DFT results

Crystal & Space group & Case & expt. & Theory & Remark & Result \\
\hline
Zr5Si3 & Fmmm, No. 69 & Al dopant on a Si site (9-fold site), 1-in-12 replacement & - & DFT-r2SCAN & - & unit cell dimension a 9.947 angstrom; lattice constant b 9.935 angstrom; c lattice constant 12.45 angstrom; ⟨d_NN⟩ (dopant site, 9-fold coordination) 2.781 angstrom; volume change per atom 0.619 % \\
Sc2VAuN & P4/mmm & - & - & DFT-r2SCAN & - & CIE 1976 lightness 75; colour parameter a* 1; color parameter b* 3; CIELAB chroma 3 \\
C12H16Cd5Cl2N28O2 & P-1 & - & - & DFT-HSE06 & - & calculated direct band gap 4.59 eV; calculated band-gap energy (incl. SOC) 4.57 eV \\
Cu4Au3Ga2 & C2/m & - & - & DFT-r2SCAN & - & DOS at the Fermi level (SOC included) 0.27 per eV per atom \\
TiNbAl & P6_3/mmc, No. 194 & - & - & PBEsol+DMFT & - & maximum dynamically screened moment of a d shell in the paramagnetic state 0.099 μB; instantaneous d-shell moment (maximum over sites) 1.730 μB; mass enhancement m*/m 1.139 \\
K2PtAs2 & Cmcm, No. 63 & holes & - & r2SCAN+SOC & The undoped crystal's own electrons and holes change the coefficient by 10 μV/K or more up to 10¹⁸ per cm³ at 300 K, up to 10²⁰ at 600 K and up to 10²⁰ at 900 K, and the second set's often at heavier doping and lower temperature too. Those values hang on the gap, and on giving electrons and holes the same relaxation time. r2SCAN usually makes a gap too narrow. HSE06 gives these bands a gap of 0.86 eV & 300 K Seebeck coefficient when doped to 1e+18 carriers per cubic centimeter 563 μV/K; 300 K Seebeck coefficient when doped to 1e+19 carriers per cubic centimeter 423 μV/K; 300 K Seebeck coefficient when doped to 1e+20 carriers per cubic centimeter 226 μV/K; 300 K Seebeck coefficient when doped to 1e+21 carriers per cubic centimeter 29 μV/K \\
Ba3(BO3)(PO4) & P6_3mc, No. 186 & holes & - & r2SCAN+SOC & - & 900 K Seebeck coefficient when doped to 1e+18 carriers per cubic centimeter 723 μV/K; 900 K Seebeck coefficient when doped to 1e+19 carriers per cubic centimeter 524 μV/K; 900 K Seebeck coefficient when doped to 1e+20 carriers per cubic centimeter 326 μV/K; 900 K Seebeck coefficient when doped to 1e+21 carriers per cubic centimeter 130 μV/K \\
RbK2BiCl6 & R3, No. 146 & - & - & DFT-HSE06 & - & calculated band gap E_g 5.22 eV \\
BaFe2GeSe6 & P-1, No. 2 & - & - & DFT-r2SCAN & - & formation enthalpy -0.74 eV atom⁻¹ \\
alpha-zirconium oxyphosphate & C2/m, No. 12 & for T = 300 K & Zr2O(PO4)2 (β, Cmce): thermal conductivity = 4.01 W/(m K) (ceramic, 298 K, about 96% dense) & DFT-r2SCAN & - & lattice thermal conductivity κ_L 5.1 W/m·K; lattice thermal conductivity κ_l in the absence of isotopic disorder 5.1 W/m·K; lattice thermal conductivity including grain-boundary scattering (100 nm grains) 3.7 W/m·K; lattice thermal diffusivity 2.5 mm²/s; C_V/V 2.06 MJ/(m³ K); heat-capacity-weighted anharmonic linewidth (% of frequency) 2.0 \\
Cs2PaU2S6 & C2/m, No. 12 & - & - & r2SCAN+rVV10 & - & Pa spin moment magnitude (with SOC) 0.92 μB; U spin moment magnitude (with SOC) 2.34 μB; net spin moment μ_S from a spin-orbit calculation 6.71 μB per formula unit \\
Fe2TiO5 & Cmc21 & - & Fe2TiO5 (alloy, Cmcm): smallest direct gap = 2.16 eV (diffuse reflectance) & DFT-HSE06 & - & calculated direct band gap 3.69 eV \\
Mg2AgGa3 & Fmmm, No. 69 & - & - & DFT-r2SCAN & - & imaginary part of the interband dielectric function at 0.5 eV 71; imaginary part of the interband dielectric function at 0.75 eV 38; imaginary part of the interband dielectric function at 1 eV 26; imaginary part of the interband dielectric function at 1.25 eV 21; imaginary part of the interband dielectric function at 1.5 eV 24; imaginary part of the interband dielectric function at 2 eV 35 \\
NaInO2 (sodium indate) & R-3m, No. 166 & - & - & DFT-r2SCAN & - & lowest Γ-point phonon frequency excluding acoustic modes (imaginary reported as negative) 153.3 1/cm; average ε_∞ 3.577; direction-averaged n(0) 1.891; optical anisotropy Δn (n_e − n_o) -0.215 \\
MgZnSiO4 & Pnma, No. 62 & - & - & DFT-r2SCAN & - & magnetic moment 0.00 μB per atom \\
cubic SiC2N4(110) deposited on cubic Ca3SnO(110) & - & - & - & r2SCAN+rVV10 & - & work of separation W_sep 1.24 J/m²; minimum distance across the interface d_min 2.42 angstrom \\
La2InSn & Imma & - & - & DFT-r2SCAN & - & occupation n_5p per In atom 1.9; centroid of the occupied In 5p PDOS (E_F = 0) -1.74 eV; occupation n_5s per Sn atom 1.3; centroid of the occupied Sn 5s PDOS (E_F = 0) -7.24 eV; occupation n_5p per Sn atom 2.7; centroid of the occupied Sn 5p PDOS (E_F = 0) -1.94 eV \\
Cs2Pb2(CO3)TeF2 & P-6m2, No. 187 & (11-22)-oriented surface & - & HSE06, as a correction to r2SCAN & about 0.7 eV less on a face of like energy & surface HSE06 ionisation potential (IP) 4.05 eV; depth of the HSE06 conduction band minimum below the vacuum level 2.14 eV \\
Lu6Ge4O17 & P2/c, No. 13 & Ge-on-Lu antisite defect, 4g (0.33, 0.41, 0.69) & - & r2SCAN with HSE06 band edges & further charges may be stable & no-phonon line energy for hole trapping by the defect in charge state -1 3.28 eV; relaxation energy E_rel (hole capture, initial charge -1) 1.27 eV; average phonon energy ⟨ħω⟩ for hole trapping at a defect of charge -1 55 meV; S (Huang–Rhys, lower bound) for h⁺ capture at q = -1 22.8; classical hole capture barrier from the configuration coordinate diagram (initial charge -1) 0.80 eV; E_em (radiative h⁺ capture, initial charge -1) 2.02 eV \\
Mg3CdO4 & P4/nmm & - & - & SevenNet-0 (machine-learned potential) & - & formation enthalpy -2.22 eV atom⁻¹ \\
ThSnI6 & P-31c, No. 163 & for T = 300 K & - & r2SCAN+rVV10 & - & κ_L along a in a single 100 nm grain 0.32 W/m·K; phonon thermal conductivity in the b direction inside one 100 nm grain 0.32 W/m·K; κ_L ∥ c (within one 100 nm grain) 0.46 W/m·K \\
Sr2LaInTe4 & P2/m & - & - & DFT-HSE06 & - & calculated band gap E_g 0.48 eV \\
MnP4 (manganese tetraphosphide) & Cc, No. 9 & Se dopant on a P site, 4a position with (x, y, z) = (0.2, 0.25, 0.44) & - & r2SCAN with HSE06 band edges & further charges may be stable & full width at half maximum of the emission band at room temperature for hole capture at charge 0 0.30 eV \\
Hf2ZrPd4Sb4 & I-42m, No. 121 & - & - & DFT-r2SCAN & without LO-TO splitting & top zone-centre optical mode 214 1/cm \\
Pr3Ni6Ga2 & Im-3m & - & - & DFT-r2SCAN & 4f levels left out & calculated band gap E_g 0.00 eV \\
Hf2TiIn & I4/mmm, No. 139 & - & - & DFT-r2SCAN & - & Bader partial charge averaged over Hf sites 0.33 e; Bader partial charge averaged over Ti sites 0.66 e; Bader partial charge averaged over In sites -1.31 e \\
Hf2VTe6 & C2/m, No. 12 & ultrathin sheet, 2-layer-thick film & - & HSE06+D3(BJ) & - & work function φ 5.41 eV \\
Mn2IrS6 & P-1, No. 2 & - & - & r2SCAN+rVV10 & - & hole mass 6° off the a-axis 0.25 m0; hole effective mass along a direction 4° from [111] 0.60 m0; hole effective mass along a direction 11° from [01−1] 26 m0 \\
TlBiS2 & R-3m & - & bulk modulus = 37.6 GPa & r2SCAN+rVV10 & - & pressure derivative of the band gap -78.3 meV/GPa; calculated volumetric deformation potential of the energy gap 3.83 eV; calculated hydrostatic deformation potential of the lowest direct gap (dE/d ln V) 3.83 eV; inverse volume compressibility 48.9 GPa \\
BiAl2Se4 & P4/nnc & at 600 K & - & r2SCAN+rVV10 & - & lattice thermal conductivity along the a axis 1.2 W/m·K; lattice thermal conductivity along the b axis 1.2 W/m·K; lattice thermal conductivity κ_l in the c direction 2.5 W/m·K \\
SrYF5 & C2/c & F vacancy, site 8f at 0.24 0.46 0.6, in the growth that favours it most & - & r2SCAN with HSE06 band edges & further charges may be stable & ΔH_f (E_F = E_VBM + E_g/2) -1.78 eV \\
C11H10AuCl4N & P-1, No. 2 & - & - & r2SCAN+rVV10 & - & electron DOS effective mass 3.3 m0; effective density of states in the conduction band at room temperature 1.5e+20 cm⁻³; ΔE to next CB 0.20 eV; m_h* 32 m0; valence band DOS mass 13 m0; hole effective density of states (Nv) at room temperature 1.2e+21 cm⁻³ \\